Simulation summary

Sn2Be2As3P (C2); r²SCAN + SOC (remark: The undoped crystal's own electrons and holes change the coefficient by 10 μV/K or more up to 10¹⁸ per cm³ at 900 K, and the second set's often at heavier doping and lower temperature too. Those values hang on the gap, and on giving electrons and holes the same relaxation time. r2SCAN usually makes a gap too narrow. HSE06 gives these bands a gap of 1.26 eV); electrical conductivity per relaxation time σ/τ of the undoped material at 600 K 0.00069 ×10¹⁸ per Ω m s; electrical conductivity per relaxation time σ/τ of the undoped material at 900 K 0.027 ×10¹⁸ per Ω m s
W2RuSe4 (P-1); DFT-r2SCAN; incompressibility 50 GPa
ordered Cd0.5Zn0.5Te (I-42d), Cd_i center; DFT-HSE06 (remark: further charges may be stable); ε(+2/+1) − Ev 1.24 eV; Ec − ε(+2/+1) 0.63 eV; ε(+1/0) − Ev 1.54 eV; Ec − ε(+1/0) 0.34 eV
TaSi2C3 (P3m1), uniaxial strain ∥ [0001]: +2%, transverse dimensions constant; DFT-r2SCAN; mean density of states in a window of roughly ±0.2 eV centred on EF 0.363 states/eV per atom; strain-induced change in total energy 6.410 meV/atom; uniaxial stress (tension positive) 8.582 GPa
Sn2BaO3 (C2/c), O_i center, in the growth environment that most promotes this defect; r²SCAN with HSE06 band edges (remark: further charges may be stable); defect formation energy ΔHD,q (q = 0, EF = EV) 0.99 eV; defect formation energy ΔHD,q (q = -1, EF = EV) 2.48 eV; defect formation energy ΔHD,q (q = -2, EF = EV) 3.46 eV
Ac2GeCl2 (P-3m1), 300 K; r²SCAN+rVV10; lattice thermal conductivity κL of an individual 100 nm crystallite along the a axis 1.9 W/mK; intragrain lattice thermal conductivity along b for a grain size of 100 nm 1.9 W/mK; lattice thermal conductivity along the c axis within a single 100 nm grain 1.2 W/mK
ε-dititanium nitride (P42/mnm); DFT-r2SCAN; mean atomic volume 12.3 Å^3/atom [experiment: volume = 12.37 Å³/atom (diffraction)]
Pt6CrTi (P4/mmm); DFT-r2SCAN; bare plasma frequency ωpl 3.91 eV; vF,rms 3.28 ×10⁵ m/s; product of electrical resistivity ρ and carrier mean free path λ 12.3 ×10⁻¹⁶ Ω m²; lowest Drude plasma frequency 3.66 eV; maximum Drude plasma frequency 4.03 eV; ρ × λ (best axis) 11.7 ×10⁻¹⁶ Ω m²
ordered ZnSe0.75S0.25 (R3m), Se_Zn center, Wyck. 3a, frac. coords. 0 0 0; r²SCAN with HSE06 band edges (remark: further charges may be stable); ZPL for capture of a valence-band hole (initial charge state -2) 1.64 eV; relaxation energy for hole capture in charge state -2 0.69 eV; average phonon energy ⟨ħω⟩ for hole trapping at a defect of charge -2 14 meV; lower limit of the Huang-Rhys parameter for hole capture at q = -2 49.5; classical barrier ΔEb for non-radiative hole capture in the -2 charge state 0.33 eV; luminescence band maximum for radiative capture of a hole by the defect with charge -2 0.95 eV
C9H4N2O4Pb (P21/c); r²SCAN+rVV10; shortest N–H bond length 1.04 Å; shortest C–H bond length 1.08 Å; shortest C–O bond length 1.25 Å; shortest C–N bond length 1.32 Å; nearest-neighbour C–C distance 1.39 Å; shortest Pb–N bond length 2.44 Å
forsterite (Mg2SiO4) (Pnma), (100) surface, ending in Mg over 2 O, from the bulk band edges; DFT-r2SCAN; E_vac − E_VBM 5.88 eV
Li2AgSc (Fm-3m); DFT-PBEsol; mean density of states in a window of roughly ±0.2 eV centred on EF 1.314 states/eV per atom; ⟨vF⟩ 2.577 10⁵ m/s; elastic stiffness coefficient c11 34.58 GPa; elastic stiffness coefficient c12 52.58 GPa; elastic stiffness coefficient c44 15.45 GPa
ZrSiO4 (P63mc); MACE-MPA-0 (machine-learned potential); mean atomic volume 24.2 Å^3/atom [experiment: ZrSiO4 (I41/amd): volume = 10.94 Å³/atom (diffraction)]
Sn4Mg3La2 (Cmce); DFT-r2SCAN; Re εr at 633 nm wavelength -1.5; imaginary part of the dielectric function at 633 nm 21
Al8AuPt3 (Pm-3m); DFT-PBEsol; frequency of the lowest Γ-point optical mode (negative values denote imaginary frequencies) 97.49 cm^-1
hexagonal boron nitride, N_B-Mg_B associate; DFT-HSE06 (remark: Mg_B–N_B(-2) has rearranged away from the named sites; some electrons of Mg_B–N_B(-2) may be the host's own; the host may rearrange around Mg_B–N_B(-2); the host may rearrange around N_B(-1)); binding energy Eb (isolated defects minus complex) for (Mg_B-N_B)^-2 from Mg_B^-1 + N_B^-1 0.69 eV
AuIr2RhLa6 (R3); DFT-r2SCAN; density 8.00 g/cm3
wurtzite-stannite Cu2ZnGeS4 (Pmn21); r²SCANh; heat of formation -0.60 eV per atom
Ga2PbO4 (Ama2); DFT-r2SCAN; Fröhlich α (electrons) 4.66; electron-polaron binding energy Eb 185 meV; ⟨ħω_LO⟩ 37 meV
Mn2TeO6 (Pbcm); r²SCAN+U; electron effective mass along the c axis 0.62 m0; me*[100] 4.0 m0; electron effective mass along [010] 6.4 m0
EuLaTe4 (P4mm); r²SCAN+rVV10; mean atomic volume 31.4 Å^3/atom
Pt3Pd2Ge2 (C2/m); DFT-r2SCAN; unscreened plasma energy of the conduction electrons 5.01 eV; minimum unscreened plasma energy over polarizations 4.41 eV; energy of the lowest plasmon mode 16.24 eV; plasmonic quality factor −ε1/ε2 at 633 nm 0.14; solar absorptance of an opaque sample 41 %; T_lum (film thickness 10 nm) 29 %
InZnSr (Pnma); DFT-r2SCAN; computed energy band gap 0.00 eV
HgCsTe (Immm); r²SCAN+rVV10 shifted to the HSE06 gap; static index of refraction (electronic only) 2.83; high-frequency relative permittivity 8.00; refractive index at 589 nm 3.41; long-wavelength Δn 1.148; 589 nm birefringence 2.430; E_onset (direct absorption, α = 1/μm) 1.05 eV
B1 MgO(100) covered by tetragonal Ba2Nb5O9(001); r²SCAN+rVV10; minimum interfacial distance 2.16 Å; interfacial dipole energy 0.190 eV
WTi2 (I4/mmm); DFT-r2SCAN; mean atomic volume 16.6 Å^3/atom
RhCaSe3 (Cmcm); DFT-r2SCAN; mean atomic volume 21.0 Å^3/atom
Sn2FeMn (P4/mmm); PET-OMat-S (machine-learned potential) (remark: not the ground state); VRH shear modulus G 35.71 GPa; Young's modulus (Voigt–Reuss–Hill average) 97.98 GPa; elastic stiffness coefficient c11 169.3 GPa; elastic stiffness coefficient c12 111.4 GPa; elastic stiffness coefficient c13 97.05 GPa; elastic stiffness coefficient c33 200.2 GPa
AgHg2GaS4 (I-42m); r²SCAN + SOC (remark: The undoped crystal's own electrons and holes change the coefficient by 10 μV/K or more up to 10¹⁸ per cm³ at 600 K and up to 10¹⁹ at 900 K, and the second set's often at heavier doping and lower temperature too. Those values, of which some even have their sign reversed, hang on the gap, and on giving electrons and holes the same relaxation time. r2SCAN usually makes a gap too narrow. HSE06 gives these bands a gap of 1.20 eV); electrical conductivity per relaxation time σ/τ of the undoped material at room temperature 0.00011 ×10¹⁸ per Ω m s; electrical conductivity per relaxation time σ/τ of the undoped material at 600 K 0.045 ×10¹⁸ per Ω m s; electrical conductivity per relaxation time σ/τ of the undoped material at 900 K 0.42 ×10¹⁸ per Ω m s
BaIrF6 (R-3m), +1.5% biaxial strain in the (11-20) plane; DFT-PBEsol (remark: without LO-TO splitting); top zone-centre optical mode 607 cm^-1
orpiment (arsenic(III) sulfide), As_S center, 4e site (0.06, 0.71, 0.12); r²SCAN+rVV10 with HSE06 band edges (remark: further charges may be stable); ε(+3/+1) − Ev 0.39 eV; Ec − ε(+3/+1) 2.33 eV; ε(+1/0) − Ev 0.48 eV; Ec − ε(+1/0) 2.24 eV; ε(0/-1) − Ev 1.39 eV; Ec − ε(0/-1) 1.34 eV
ordered YTe0.5S0.5 (R3m); r²SCAN+rVV10; shear modulus μ 50.6 GPa; Young's modulus 126 GPa; negative ratio of transverse to axial strain 0.24; density 5.67 g/cm3; bulk modulus B 81.8 GPa; universal anisotropy factor AU 0.38